Calculated properties

Task: estimate the HSE06 hybrid DFT result for rhombohedral MnO6Ti2Zn in R3.
Answer: modulus of elasticity (HSE06) 172 GPa, modulus of rigidity 63.9 GPa and K_HSE06 182 GPa

Q: What does r²SCAN + SOC give for electron carriers in cubic Au3Sb4Y3 in I-43d (remark: The undoped crystal's own electrons and holes change the coefficient by 10 μV/K or more up to 10¹⁸ per cm³ at 600 K and up to 10¹⁹ at 900 K, and the second set's often at heavier doping and lower temperature too. Those values hang on the gap, and on giving electrons and holes the same relaxation time. r2SCAN usually makes a gap too narrow. HSE06 gives these bands a gap of 0.86 eV)?
A: The S (300 K, doping 1e+18 cm⁻³) is -423 uV/K, the S (300 K, doping 1e+19 cm⁻³) is -235 uV/K, the S (300 K, doping 1e+20 cm⁻³) is -117 uV/K and the S (300 K, doping 1e+21 cm⁻³) is -30 uV/K.

Task: estimate the r²SCAN shifted to the HSE06 gap result for orthorhombic Ag2GeS4Zn in Pmn21.
Answer: calculated absorption threshold measured from the band-gap energy 0.17 eV, optical absorption edge at 10 μm⁻¹ (direct transitions only) 3.38 eV, 589 nm absorption coefficient due to k-conserving transitions 1.1 per μm and ideal solar cell efficiency for a 0.5 μm thick absorber with direct absorption only 20.0 %

Task: estimate the r2SCAN meta-GGA result for tetragonal Cu2GaGeLi4 in P-4m2.
Answer: L* 93, CIE 1976 a* coordinate -11, b* 45 and CIELAB chroma C* 46

Task: estimate the r²SCAN shifted to the HSE06 gap result for monoclinic KMg2Rb3Sn2 in Pm.
Answer: calculated absorption threshold measured from the band-gap energy 0.40 eV, optical absorption edge at 10 μm⁻¹ (direct transitions only) 1.49 eV, 589 nm absorption coefficient due to k-conserving transitions 64 per μm and ideal solar cell efficiency for a 0.5 μm thick absorber with direct absorption only 9.1 %

Q: What does r²SCAN+U give for trigonal CsFeMo2O8 in P-3?
A: The 1D u_rms(Cs) at 0 K is 0.049 Å, the 1D u_rms(Fe) at 0 K is 0.043 Å, the 1D u_rms(Mo) at 0 K is 0.038 Å and the 1D u_rms(O) at 0 K is 0.069 Å.

Task: estimate the r²SCAN+rVV10 result for a-Te-Sb-Ge (26 at.% Sb and 5 at.% Ge, balance Te) (remark: a learned potential made the glass; its conductivities tend to be high).
Answer: Cahill-Pohl minimum thermal conductivity at room temperature 0.24 W/m-K, high-temperature minimum thermal conductivity (Cahill model) 0.25 W/m-K, longitudinal speed of sound 2.30 km/s and transverse sound speed cT 1.22 km/s

Task: estimate the r²SCAN+rVV10 result for trigonal ClGaHgSe in P3m1.
Answer: energy above hull (E_hull) 71 meV/atom, cohesive energy (E_coh) 2.65 eV/atom, ρ 5.76 g cm⁻³ and energy of formation including the spin-orbit interaction -0.685 eV/atom

Q: What does r²SCAN+rVV10 give for Rb2SnBi in Pbcm?
A: The calculated band gap with SOC is 0.00 eV.

Q: What does r2SCAN meta-GGA give for amorphous tin zinc germanium oxide (Sn0.48Zn0.37Ge0.15O1.63) (remark: a learned potential made the glass)?
A: The ε(0) is 14.667.

Q: What does r2SCAN meta-GGA give for CdAl4As4Se in R3m (at 300 K)?
A: The median group velocity of heat-carrying phonons along the direction of lowest thermal conductivity is 1.9 km/s and the median phonon scattering time for heat-carrying modes in the direction of poorest heat conduction is 90 ps.

Q: What does BEEF-vdW give for orthorhombic Cd2SSe2TeZn2 in Amm2?
A: The cell volume per atom is 27.7 A^3/atom.

Q: What does PET-OMAD-S (machine-learned potential) give for hexagonal BaCdGa in P63/mmc?
A: The shear modulus (VRH average) is 12.63 GPa, the Young's modulus (Voigt–Reuss–Hill average) is 32.93 GPa, the elastic constant C11 is 66.51 GPa, the elastic constant C12 is 22.13 GPa, the elastic constant C13 is 26.98 GPa and the elastic constant C33 is 22.86 GPa.

Q: What does r²SCAN+rVV10 give for tetragonal C12H8CdN2O4S in P-421m?
A: The K0 is 37 GPa.

Q: What does r2SCAN meta-GGA give for monoclinic CoPdPt in C2/m?
A: The Co–Co nearest-neighbor distance is 2.60 Å, the closest Co–Pt contact distance is 2.63 Å and the closest Co–Pd contact distance is 2.67 Å.

Task: estimate the r2SCAN meta-GGA result for orthorhombic KN3Si2 in Cmc21 (at T = 300 K).
Answer: κph ∥ a 44 W/m-K, κL along b 43 W/m-K and c-axis lattice thermal conductivity 46 W/m-K

Task: estimate the r2SCAN meta-GGA result for rhombohedral Cr2Mn7Zr3 in R-3m.
Answer: cell volume per atom 16.1 A^3/atom

Task: estimate the r2SCAN meta-GGA result for tetragonal EuGe3Rh in I4mm.
Answer: cell volume per atom 19.5 A^3/atom

Task: estimate the PBEsol+SOC result for Co2PtNi in P4/mmm (-0.8% biaxial strain in the (001) plane).
Answer: magnetic moment per atom 1.12 μB/atom

Task: estimate the r2SCAN meta-GGA result for La2MgNi2 in Immm.
Answer: magnetisation μ0M 0.031 T and P(EF) 5 %

Task: estimate the r2SCAN meta-GGA result for orthorhombic Ag2Sc2Y in Cmcm.
Answer: D(EF) 1.02 per eV per atom

Q: What does r²SCAN+rVV10 give for hexagonal AlTe2Y6 in P-62m?
A: The D(EF) is 0.73 per eV per atom.

Q: What does r2SCAN meta-GGA give for orthorhombic MgPd2Y2 in Immm?
A: The average Bader charge of Y is 1.56 e, the average Bader charge of Mg is 1.30 e and the average Bader charge of Pd is -2.21 e.

Task: estimate the r2SCAN meta-GGA result for AgCuPuS3 in P-1.
Answer: average Bader charge of Ag 0.44 e, average Bader charge of Cu 0.55 e, average Bader charge of Pu 1.87 e and average Bader charge of S -0.95 e

Task: estimate the r²SCAN+rVV10 result for Sr-terminated SrHfO3(101) covered by Ti(0001) (remark: this method failed a lab check: a work of adhesion's change between two substrates).
Answer: work of separation 1.63 J/m², work of adhesion (limited to the metal's work of cohesion) 1.63 J/m² and θc 109 °

Task: estimate the r2SCAN meta-GGA result for hexagonal FeGa3Ge2La3 in P-62m.
Answer: closest Fe–Ga contact distance 2.70 Å, closest La–Fe contact distance 2.94 Å and closest Ga–Ge contact distance 2.95 Å

Task: estimate the r²SCAN+rVV10 with HSE06 band edges result for O on Te's site in SiAsTe3 in R-3 (in the growth that favours it most) (remark: further charges may be stable).
Answer: formation energy in the 0 charge state with the Fermi level at the valence band maximum 2.61 eV and formation energy in the -2 charge state with the Fermi level at the valence band maximum 4.12 eV

Measurements on NiSi (Pnma) find a highest zone-centre phonon of 398 cm⁻¹ (film, Raman scattering at room temperature).
Q: What does r2SCAN meta-GGA give for NiSi in Pmmn (remark: without LO-TO splitting)?
A: The highest phonon wavenumber at q = 0 (without LO–TO splitting) is 421 cm^-1.

Task: estimate the r2SCAN meta-GGA result for tetragonal CuPd2Rh in P4/mmm.
Answer: ωp 6.20 eV, root-mean-square Fermi velocity 6.15 ×10⁵ m/s, ρ0λ product 9.34 ×10⁻¹⁶ Ω m², minimum unscreened plasma frequency 5.64 eV, maximum plasma frequency 6.46 eV and ρ × λ (best axis) 8.20 ×10⁻¹⁶ Ω m²

Task: estimate the r2SCAN meta-GGA result for alpha-dimagnesium tricarbide.
Answer: temperature derivative of the valence band maximum energy at room temperature without thermal expansion 0.23 meV/K, zero-point shift ΔE_VBM without lattice expansion 153 meV and valence band edge shift at room temperature (fixed lattice) 190 meV

Q: What does HSE06 + SOC give for the SiGe (Ge content 75%)/Si0.78125Ge0.125Sn0.09375 interface on Ge(001)?
A: The band offset CBM(Si0.78125Ge0.125Sn0.09375) − CBM(Si0.25Ge0.75) is -0.378 eV, the band offset VBM(Si0.25Ge0.75) − VBM(Si0.78125Ge0.125Sn0.09375) is 0.213 eV, the calculated band gap of Si0.25Ge0.75 is 0.788 eV and the calculated band gap of Si0.78125Ge0.125Sn0.09375 is 0.623 eV.

Q: What does r2SCAN meta-GGA give for rhombohedral Ir2Nb3Ta3 in R32?
A: The R(450 nm) is 65 %, the R(550 nm) is 62 %, the R(633 nm) is 64 % and the R(650 nm) is 64 %.